DFT results

Pt1 Ta1 Ti2 in Ama2, #40 by r2SCAN meta-GGA -> net magnetic moment μ 0.00 μ_B/atom
La1 Rh1 Y2 in Cmcm, #63 by r2SCAN meta-GGA -> net magnetic moment μ 0.20 μ_B/atom
Ba1 F6 Mn2 in P-31m, #162, constrained to the SrMn2F6 lattice by HSE06 hybrid DFT -> net magnetic moment μ 1.11 μ_B/atom
Ba4Ni3Cr(P2O7)4 in P1 by r²SCAN+U (remark: the magnetic order is undecided) -> net magnetic moment μ 0.14 μ_B/atom
Cu1 In3 Y2 in Cm, #8 by r2SCAN meta-GGA -> net magnetic moment μ 0.09 μ_B/atom
CeCr(BO3)2 in R-3 by r²SCAN+U -> net magnetic moment μ 0.40 μ_B/atom
B1 Li1 Mg1 N2 in I-4m2, #119 by HSE06+D3 -> net magnetic moment μ 0.00 μ_B/atom
Cr2Se2ClI in Pmm2, +3% biaxial strain in the (001) plane, other dimensions held by HSE12s -> net magnetic moment μ 1.00 μ_B/atom
TiNbVSn in Pmmm by r2SCAN meta-GGA -> net magnetic moment μ 0.00 μ_B/atom
NiGaCrO4 in P4122 by r²SCAN+U -> net magnetic moment μ 0.00 μ_B/atom
Pa3 Sb1 in Pm-3m, #221 by r2SCAN meta-GGA -> net magnetic moment μ 0.00 μ_B/atom
Mn2Co3Si in P63/mmc, on the lattice of Ti2Co3Si by DFT (PBEsol) -> net magnetic moment μ 1.61 μ_B/atom
Co1 Mn1 Si2 Zr1 in I-4m2, #119 by HSE06 hybrid DFT -> net magnetic moment μ 0.92 μ_B/atom
Gd2 Ge4 Nb3 in Pnma, #62 by r2SCAN meta-GGA -> net magnetic moment μ 0.00 μ_B/atom
Fe1 Ni3 in Fmmm, #69 by DFT (PBEsol) -> net magnetic moment μ 1.16 μ_B/atom [observed: Fe1 Ni3 (Cu3Au type, Pm-3m): saturation moment per atom = 1.2 μB (0 K, ordered state)]
B2 Fe1 Mn1 in Amm2, #38, (001) in-plane biaxial strain of +4.5%, no out-of-plane cell relaxation by DFT (PBEsol) -> net magnetic moment μ 0.81 μ_B/atom [observed: unstrained B2 Fe1 Mn1 (alloy, Pnma): saturation moment per atom = 0.6816 μB (magnetometry)]